## orthorhombic SrSnO3 (Pnma)
r2SCAN results
volume: 13.2 Å³ per atom
measured: volume = 13.07 Å³/atom (diffraction)

## HfPd3Au2 (Cmmm)
r2SCAN results
density: 15.05 g/cm³
mean distance to the nearest neighbour: 2.807 Å
lattice constant a: 4.073 Å
lattice constant b: 12.34 Å
lattice constant c: 3.915 Å
mean distance from the Hf site to its 12 nearest neighbours: 2.831 Å